DFT results

r2SCAN run on orthorhombic RbCsSbF5 (space group #63) finished: volume = 20 Å³ per atom
PBEsol run on orthorhombic MoNbHf4 (space group #65) finished: volume = 20 Å³ per atom
PBEsol run on orthorhombic Ni2TaTiSi2 (space group #38) finished: volume = 13 Å³ per atom
PET-OMat-S (machine-learned potential) run on rhombohedral Mo2W2Nb3 (space group #166) finished: volume = 17 Å³ per atom
r2SCAN run on cubic AlCoVLi (space group #216) finished: volume = 12 Å³ per atom
PBEsol run on tetragonal SnY2La (space group #123) finished: volume = 29 Å³ per atom
r2SCAN run on hexagonal IrCo3 (space group #187) finished: volume = 12 Å³ per atom
r2SCAN run on cubic Ba3NaSiS3 (space group #217) finished: volume = 31 Å³ per atom
HSE06+D3 run on monoclinic HgN3 (space group #14) finished: volume = 17 Å³ per atom
HSE06 run on tetragonal BiSrNaO4 (space group #91) finished: volume = 17 Å³ per atom
PBEsol run on AlB2-type ZrB2 finished: volume = 10 Å³ per atom [experiment: volume = 10.18 Å³/atom (diffraction)]
r²SCAN+rVV10 run on orthorhombic HgBaGeS4 (space group #40) finished: volume = 26 Å³ per atom